Calculations on MgVO3 in Cmcm, orthorhombic (-1% biaxial strain parallel to (010)) with r2SCAN meta-GGA yield a mean atomic volume of 13.7 Å³ per atom. As measured, unstrained MgVO3 (Cmmm) has a volume of 13.88 Å³/atom (diffraction).